First-principles data

Within r²SCAN, defect chalcopyrite Al$_{2}$CdS$_{4}$ is found to have a largest ω$_{LO}$ among the polar modes of 501 cm-1. Within r²SCAN, ScHfRh2 (Fm-3m) is found to have a particle elongation (Gibbs–Wulff construction) of 1, a flatness of the equilibrium crystal shape of 1, a weighted surface energy of the Wulff shape of 1.55 J/m² and a formation energy of a 5 nm nanoparticle of -0.773 eV/atom. Within revPBE0, Cs$_{2}$H$_{2}$SSe (Pm, monoclinic) is found to have a calculated band gap E$_{g}$ of 4.83 eV. ZnMn$_{3}$C (Pm$\bar{3}$m, cubic) was studied in r²SCAN (remark: without LO-TO splitting), where its highest-frequency Γ mode without LO–TO splitting equals 661 cm-1. Sc$_{6}$SbP$_{2}$Se$_{3}$ (C2/m, monoclinic) was studied in r²SCAN, where its single-crystal elastic constant C11 equals 169 GPa, its single-crystal elastic constant C12 equals 36.9 GPa, its single-crystal elastic constant C13 equals 41.3 GPa, its single-crystal elastic constant C22 equals 159 GPa, its single-crystal elastic constant C23 equals 63.1 GPa and its single-crystal elastic constant C33 equals 152 GPa. YBr$_{3}$ (R$\bar{3}$, rhombohedral) (at 300 K) was studied in r2SCAN+rVV10, where its median mean free path Λ of thermal energy carriers equals 11 nm, its median group velocity v$_{g}$ of the heat carriers equals 1.3 km/s and its median phonon lifetime (heat-carrying modes) equals 7.6 ps. TaLi$_{3}$O$_{4}$ (C2/m, monoclinic) (-3% biaxial strain in the (001) plane) was studied in r²SCAN, where its mean atomic volume equals 8.9 Å³/atom. In the lab, unstrained TaLi3O4 (C2/c) shows a volume of 9.43 Å³/atom (293 K, diffraction). AuAgHf (I4mm, tetragonal) was studied in r²SCAN, where its occupation n_5d per Hf atom equals 3.2, its centroid of the occupied Hf 5d PDOS (E$_{F}$ = 0) equals -3.07 eV, its occupation n_4d per Ag atom equals 9.7, its centroid of the occupied Ag 4d PDOS (E$_{F}$ = 0) equals -5.96 eV, its occupation n_5d per Au atom equals 9.5 and its centroid of the occupied Au 5d PDOS (E$_{F}$ = 0) equals -5.72 eV. Within r²SCAN, InRh$_{8}$La$_{3}$ (R3m, rhombohedral) is found to have an occupation n_5s per In atom of 1.2, a centroid of the occupied In 5s PDOS (E$_{F}$ = 0) of -5.73 eV, an occupation n_5p per In atom of 1.8 and a centroid of the occupied In 5p PDOS (E$_{F}$ = 0) of -3.15 eV. Within HSE, perovskite SnCaO$_{3}$ is found to have a calculated minimum direct band gap of 4.32 eV. Within r2SCAN+U, rhombohedral MnCoLa$_{2}$O$_{6}$ is found to have an occupation n_3d per Mn atom of 4.8, a mean energy of the filled manganese 3d states measured from the valence band edge of -4.28 eV, an occupation n_2p per O atom of 4.9 and a mean energy of the filled oxygen 2p states measured from the valence band edge of -3.01 eV. Within r2SCAN+rVV10, GaIrCl6 (C2) is found to have an electron effective mass of 3.40 m₀.